Computed values

SnGeS3 in P21/c, F-for-S substitution (FS), 4e site at (0.05, 0.68, 0.92), most favorable growth conditions for the defect by r2SCAN+rVV10 with HSE06 band edges => ΔH_f (E_F = E_VBM + E_g/2) 0.54 eV
LaScNi10 in Pmmm by r2SCAN + spin-orbit coupling => orbital moment per Sc atom (M ∥ a) -0.003 μ_B, Sc orbital magnetic moment (spin quantization axis along b) -0.003 μ_B
Ti5Au2Si2 in Cmce by DFT (r2SCAN) => N(E_F) including spin-orbit coupling 0.80 per eV per atom
In2Sn3S7 in P21/m by hybrid DFT (HSE06) => computed bandgap energy 1.08 eV
CaAg8Bi3 in P3m1 by DFT (r2SCAN) => unscreened Drude ħω_p 3.17 eV, lowest of the three principal unscreened plasma energies 2.63 eV, position of the lowest plasmon resonance 10.18 eV, −ε′/ε″ (633 nm) 0.18, opaque-surface solar absorptance α_sol 37 %, visible light transmission (VLT) through a 10 nm film 19 %
GeAsSe in Pnna, As vacancy (VAs) by DD-RSH-CAM => ZPL energy for electron capture by the 0 charge state 1.42 eV, mean energy of the phonons coupled to electron capture by a center of charge 0 17 meV
full-Heusler Co2MnGa by r2SCAN+SOC => magnetization M 1.09 μ_B/atom; vs observed: saturation moment per atom = 1.01 μB (cubic Heusler)
Mo2Ga2C in P63/mmc by DFT (r2SCAN) => λ_e-ph 0.30, percentage of the electron-phonon coupling constant λ from the three lowest branches 13 %, superconducting transition temperature 0.00 K, anisotropic T_c 0.00 K, renormalized Sommerfeld coefficient γ_0(1 + λ_ep) 5.3 mJ/(K² mol of formula units), N(E_F) for both spins 0.35 per eV per atom
CaBi3S6 in P21/m by r2SCAN+rVV10 => elastic stiffness C46 6.2 GPa
Ba3LaBiS6 in R-3c by r2SCAN and r2SCAN+rVV10 => total (electronic + ionic) dielectric constant 19.4
CaAs in P-62m by DFT (r2SCAN) => maximum phonon frequency ω_max at the Gamma point (no NAC) 249 cm⁻¹, wavenumber of the softest optical phonon 91 cm⁻¹, vibrational frequency of calcium moving in phase with its own copies 182.3 cm⁻¹
delafossite CuGaO2 in R-3m by DD-RSH-CAM with spin-orbit coupling => computed bandgap energy 3.17 eV; vs observed: band gap = 2.55 eV (powder, optical absorption)